First-principles data

With r²SCAN, we obtain for Mg₃Zr₅ [Pmm2, orthorhombic] an ε_2^inter(3 eV) of 13 and an ε_2^inter(5 eV) of 5.3.

With DFT-LDA, we obtain for ZrTa2W [P4/mmm] a N(E) within ~0.2 eV of E_F of 1.285 states/eV per atom and an average Fermi velocity of 4.071 10⁵ m/s.

With r2SCAN with HSE06 band edges, we obtain for Ta replacing Ga in beta-gallium sesquioxide (atomic position 4i: 0.34, 0, 0.19) (remark: further charges may be stable) an unpaired electron count at charge +2 of 0.00 and an unpaired electron count at charge +1 of 1.

Calculations on ScTiCu [P4/nmm] with r²SCAN yield a resistivity–mean free path product along the worst axis of 20.8 ×10⁻¹⁶ Ω m² and a spin polarisation of the current of -7 %.

Calculations on K2SnSbCl [P3m1] (temperature: 300, bands: hse06, carriers: electrons, doping: 19) with AMSET without the carriers' screening of phonons (r2SCAN's bands fitted to HSE06's, with spin-orbit coupling) yield an electron mobility at 300 K (AMSET) of 394 cm² V⁻¹ s⁻¹, an AMSET electron mobility along the second-best axis at 300 K of 560 cm² V⁻¹ s⁻¹, a POP share of the total electron scattering rate at 300 K (pure crystal) of 91 %, a polar optical phonon scattering rate of electrons in the pure crystal at 300 K of 29.4 per ps, an electron mobility at n = 10¹⁹ cm⁻³ and 300 K (AMSET) of 151 cm² V⁻¹ s⁻¹ and an AMSET n-type conductivity at 300 K for n = 10¹⁹ cm⁻³ of 242 S/cm.

Calculations on R3̄ ScCl₃(0001)/R3̄ NaBiO₃(0001) with r2SCAN+rVV10 yield an ideal work of separation of 0.203 J/m², a minimum atom–atom distance between film and substrate of 2.78 Å and an interfacial dipole of 0.376 eV.

With r2SCAN+rVV10, we obtain for CsHg₂Br₄ [P1, triclinic] a ΔH_f of -0.9 eV per atom.

Calculations on CsInUTe₃ [P2₁/m, monoclinic] with r2SCAN+rVV10 yield an unsigned on-site spin magnetic moment (U, w/ SOC) of 2.30 Bohr magnetons and a total spin moment (SOC included) of 2.33 μB per formula unit.

Calculations on GaAl₃BAs₅ [R3m, rhombohedral] (-2.25% (0001) biaxial strain) with GGA-PBEsol (remark: without LO-TO splitting) yield a top zone-centre optical mode of 635 cm-1.

With r²SCAN, we obtain for Zr2TiAg2 [Cmmm] a density of 7.35 g/cm³.

With PBEsol+SOC, we obtain for CrCo5 [P-62m] (remark: doubtful) a theoretical bandgap energy of 0.0 eV.

Calculations on BaBi₂B₄O₁₀ [P2₁/c, monoclinic] with r2SCAN shifted to the HSE06 gap + spin-orbit coupling yield a 589 nm refractive index for polarization 3° off the c-axis of 2.00, a refractive index n_b at 589 nm of 2.03 and a refractive index at 589 nm nearly normal to the bc plane of 2.06.

With r2SCAN+D3(BJ), we obtain for C5H4N2O3S2 [P-1] (at 2 GPa) (remark: doubtful: the cell isn't fully relaxed) an average volume per atom of 10 Å³/atom. In experiments on C5H4N2O3S2 (P-1) at ambient pressure, the volume is 11.38 Å³/atom (293 K, diffraction).

With GGA-PBEsol, we obtain for a (112̄0)-oriented surface of ordered ScTe₀.₅S₀.₅ [R3m, rhombohedral] (3.8-Å-thick slab) a work function Φ of 3.7 eV.

With r2SCAN + spin-orbit coupling, we obtain for n-type conduction in cubic zinc thioindate [Fd3̄m, cubic] a 300 K Seebeck coefficient when doped to 1e+18 carriers per cubic centimeter of -255 μV K⁻¹, a 300 K Seebeck coefficient when doped to 1e+19 carriers per cubic centimeter of -95 μV K⁻¹ and a 300 K Seebeck coefficient when doped to 1e+20 carriers per cubic centimeter of -82 μV K⁻¹.

Calculations on the 193Ir Mössbauer spectrum of IrTe2Cl [R3m] with r2SCAN+rVV10 yield a δ(Ir) relative to metallic Ir of -0.34 mm/s.

With r²SCAN, we obtain for Y₆InSi₂ [Immm, orthorhombic] a DOS(E_F) of 0.61 per eV per atom.

Calculations on SrTiO3 [Imma] with GGA-PBEsol yield an average volume per atom of 12 Å³/atom. Measurements on SrTiO3 (Pm-3m) find a volume of 11.91 Å³/atom (diffraction).

Calculations on Ca₄Pd₂Ag₅ [P2/m, monoclinic] with r²SCAN yield an elastic constant C44 of 25.9 GPa, an elastic constant C55 of 16.7 GPa, an elastic constant C66 of 23.7 GPa, an elastic constant C15 of -7.1 GPa, an elastic constant C25 of 1.0 GPa and an elastic constant C35 of -0.5 GPa.

With r2SCAN+rVV10, we obtain for the (10-1) surface of K3La(PO4)2 [P21/m] a surface semi-local DFT ionization potential (IP) of 5.83 eV and a surface electron affinity (semilocal DFT) of 0.46 eV.

With r²SCAN, we obtain for Ba₃Cu₃Sc₃InO₁₂ [I222, orthorhombic] a m_h* along a of 4.5 m₀, an effective mass of holes in the b direction of 4.6 m₀ and an effective mass of holes in the c direction of 4.8 m₀.

With r²SCAN, we obtain for Sr3PbNiO6 [R-3c] a theoretical bandgap energy of 0.8 eV.

With r2SCAN + spin-orbit coupling, we obtain for holes in the valence band of CaBi₂ [Cmcm, orthorhombic] (remark: The undoped crystal's own electrons and holes change the coefficient by 10 μV/K or more up to 10²¹ per cm³ at 300 K, up to 10²¹ at 600 K and up to 10²¹ at 900 K, and the second set's often at heavier doping and lower temperature too. Those values, of which some even have their sign reversed, hang on the overlap, and on giving electrons and holes the same relaxation time. r2SCAN can close a real gap) a 600 K Seebeck coefficient when doped to 1e+18 carriers per cubic centimeter of -32 μV K⁻¹, a 600 K Seebeck coefficient when doped to 1e+19 carriers per cubic centimeter of -32 μV K⁻¹, a 600 K Seebeck coefficient when doped to 1e+20 carriers per cubic centimeter of -32 μV K⁻¹ and a 600 K Seebeck coefficient when doped to 1e+21 carriers per cubic centimeter of -28 μV K⁻¹.

Calculations on 1T-HfSe2 [P-3m1] (+4.5% uniaxial strain along [1-100], other dimensions held) with rev-vdW-DF2 (remark: doubtful: two programs disagree under rev-vdW-DF2) yield a total energy per atom referenced to zero strain of 17.09 meV atom⁻¹.